DFT results

With PBEsol+DMFT, we obtain for CuRu2Hf (P4/mmm, No. 123) (at 12 gigapascals) a γ of 13.184 mJ/(mol K²).
Calculations on GaPdSc3 (Cmcm, No. 63) with DFT-r2SCAN yield a hull distance of 86 meV atom⁻¹, a cohesive energy per atom of 4.42 eV/atom, a density of states at the Fermi energy of 0.54 per eV per atom, an unrenormalized Sommerfeld coefficient γ0 of 6.40 mJ/(mol K²) and a crystal density of 5.25 g/cm3.
With DFT-r2SCAN, we obtain for Zn8CuPt2 (Immm, No. 71) a hull distance of 48 meV atom⁻¹, a cohesive energy per atom of 2.76 eV/atom, a density of states at the Fermi energy of 0.25 per eV per atom, an unrenormalized Sommerfeld coefficient γ0 of 6.4 mJ/(mol K²), a crystal density of 10.26 g/cm3 and a DFT+SOC formation energy of -0.294 eV/atom.
Calculations on Al3IrCa2 (R-3m, No. 166) with DFT-r2SCAN yield a hull distance of 94 meV atom⁻¹, a cohesive energy per atom of 4.23 eV/atom, a density of states at the Fermi energy of 0.45 per eV per atom, an unrenormalized Sommerfeld coefficient γ0 of 6.42 mJ/(mol K²), a crystal density of 5.05 g/cm3 and a DFT+SOC formation energy of -0.549 eV/atom.
With DFT-r2SCAN, we obtain for PtAl with Pd substituted for 3 of the 12 Pt atoms a relative formation volume ΔVf/V_elements of -6.96 %, an energy of formation ΔEf of -1.08 eV/atom and a signed distance to the convex hull of competing phases (negative if stable) of -0.013 eV/atom.
With DFT-r2SCAN, we obtain for AlIn2MgSr (I-4m2, No. 119) a hull distance of 9 meV atom⁻¹, a cohesive energy per atom of 2.75 eV/atom, a density of states at the Fermi energy of 0.23 per eV per atom, an unrenormalized Sommerfeld coefficient γ0 of 2.65 mJ/(mol K²) and a crystal density of 4.66 g/cm3.
With DFT-r2SCAN, we obtain for Al4TaTi5 (P4/mmm, No. 123) a hull distance of 89 meV atom⁻¹, a cohesive energy per atom of 4.87 eV/atom, a density of states at the Fermi energy of 0.61 per eV per atom, an unrenormalized Sommerfeld coefficient γ0 of 14.3 mJ/(mol K²), a crystal density of 5.32 g/cm3 and a DFT+SOC formation energy of -0.297 eV/atom.
With DFT-r2SCAN, we obtain for antiperovskite InTi3C (Pm-3m, No. 221) a vibrational entropy at 50 K of 7.0 J/(mol K), a vibrational entropy at 100 K of 32.0 J/(mol K), a vibrational entropy at 200 K of 82.5 J/(mol K), a vibrational entropy at 298 K of 121.5 J/(mol K), a vibrational entropy at 600 K of 200.5 J/(mol K) and a vibrational entropy at 1000 K of 262.0 J/(mol K).
Calculations on SnRuCo2 (Fm-3m, No. 225) with PBEsol+DMFT yield a γ of 110.92 mJ/(mol K²).
With DFT-r2SCAN, we obtain for CuAsSe (P-3m1, No. 164) a hull distance of 65 meV atom⁻¹, a cohesive energy per atom of 3.21 eV/atom, a density of states at the Fermi energy of 0.28 per eV per atom, an unrenormalized Sommerfeld coefficient γ0 of 1.95 mJ/(mol K²) and a crystal density of 5.61 g/cm3. In experiments on CuAsSe (Pbcn), the density is 5.5 g/cm³ (single crystal, measured density).
With PBEsol+DMFT, we obtain for cobalt(II) sulfide (CoS) (F-43m, No. 216) a γ of 8.666 mJ/(mol K²).
Calculations on TaPd8Al2 (C2/m) with DFT-r2SCAN yield a hull distance of 57 meV atom⁻¹, a cohesive energy per atom of 4.96 eV/atom, a density of states at the Fermi energy of 0.46 per eV per atom, an unrenormalized Sommerfeld coefficient γ0 of 12.1 mJ/(mol K²), a crystal density of 11.06 g/cm3 and a DFT+SOC formation energy of -0.596 eV/atom.
Calculations on Ru3Nb2Mg (P4/mmm, No. 123) with PBEsol+DMFT yield a γ of 5.526 mJ/(mol K²).
Calculations on a-GaSeS (atomic ratio Ga:Se:S = 8:62:30) with r²SCAN+rVV10 (remark: a learned potential made the glass) yield a vibrational entropy S_vib at 300 K of 4.81 k_B per atom and an energy of zero-point motion of 30.4 meV atom⁻¹.
Calculations on zincite (zinc oxide) (ZnO) with harmonic phonons in HSE06 (as a correction to r²SCAN's) yield a S_vib (298 K, HSE06) of 43.0 J/(mol K), a lattice heat capacity at 298 K from HSE06 harmonic phonons of 39.8 J/(mol K), a HSE06 ratio of the top to the bottom of the first phonon gap (1 if gapless) of 1.37, a highest zone-centre mode wavenumber from HSE06 neglecting LO/TO splitting of 550 cm⁻¹, a HSE06 most negative phonon frequency (0 if no imaginary modes) of 0 cm⁻¹ and a lowest HSE06 optical phonon frequency at Γ (negative if imaginary) of 99 cm⁻¹. As measured, it has a standard entropy of 43.9 J/(mol K) (wurtzite), a heat capacity of 40.26 J/(mol K) (wurtzite, 298 K) and a highest zone-centre phonon of 551.7 cm⁻¹ (single crystal, 10 K, inelastic neutron scattering).
With DFT-r2SCAN, we obtain for IrScY (P-62m, No. 189) a hull distance of 37 meV atom⁻¹, a cohesive energy per atom of 5.90 eV/atom, a density of states at the Fermi energy of 1.30 per eV per atom, an unrenormalized Sommerfeld coefficient γ0 of 9.18 mJ/(mol K²), a crystal density of 8.30 g/cm3 and a DFT+SOC formation energy of -0.810 eV/atom.
Calculations on NiFeTa3 (Cmme, No. 67) ((2,2) superlattice) with PBEsol+DMFT yield a γ of 34.485 mJ/(mol K²).
With DFT-r2SCAN, we obtain for Mg17Zn11Al (Cm) a hull distance of 31 meV atom⁻¹, a cohesive energy per atom of 1.75 eV/atom, a density of states at the Fermi energy of 0.37 per eV per atom, an unrenormalized Sommerfeld coefficient γ0 of 24.9 mJ/(mol K²) and a crystal density of 3.63 g/cm3.
With DFT-r2SCAN, we obtain for tetragonal RuTa a hull distance of 76 meV atom⁻¹, a cohesive energy per atom of 7.48 eV/atom, a density of states at the Fermi energy of 0.92 per eV per atom, an unrenormalized Sommerfeld coefficient γ0 of 4.34 mJ/(mol K²), a crystal density of 14.89 g/cm3 and a DFT+SOC formation energy of -0.363 eV/atom. Experimentally, it has a density of 14.83 g/cm³ (L1_0).
With PBEsol+DMFT, we obtain for Cu4Ti3 (I4/mmm, No. 139) (under biaxial strain of +2% in the (001) plane) a γ of 14.994 mJ/(mol K²).
With DFT-r2SCAN, we obtain for V2EuO6 (C2/m, No. 12) a hull distance of 23 meV atom⁻¹, a cohesive energy per atom of 6.02 eV/atom, a density of states at the Fermi energy of 0.30 per eV per atom, an unrenormalized Sommerfeld coefficient γ0 of 6.39 mJ/(mol K²) and a crystal density of 4.39 g/cm3.
With DFT-r2SCAN, we obtain for ScK2Si4O10F (I4/m, No. 87) an isochoric heat capacity CV at T = 50 K of 56 J/(mol K), an isochoric heat capacity CV at T = 100 K of 135 J/(mol K), an isochoric heat capacity CV at T = 200 K of 241 J/(mol K), an isochoric heat capacity CV at T = 298 K of 304 J/(mol K), an isochoric heat capacity CV at T = 600 K of 392 J/(mol K) and an isochoric heat capacity CV at T = 1000 K of 427 J/(mol K).
Calculations on ReMg2LiN4 (Pmn21, No. 31) with DFT-r2SCAN yield a vibrational entropy at 50 K of 6.4 J/(mol K), a vibrational entropy at 100 K of 27.2 J/(mol K), a vibrational entropy at 200 K of 80.0 J/(mol K), a vibrational entropy at 298 K of 129.6 J/(mol K), a vibrational entropy at 600 K of 243.2 J/(mol K) and a vibrational entropy at 1000 K of 338.4 J/(mol K).
Calculations on PdCo7 (Fm-3m, No. 225) with DFT-r2SCAN yield a hull distance of 62 meV atom⁻¹, a cohesive energy per atom of 4.59 eV/atom, a density of states at the Fermi energy of 0.78 per eV per atom, an unrenormalized Sommerfeld coefficient γ0 of 14.80 mJ/(mol K²) and a crystal density of 9.40 g/cm3.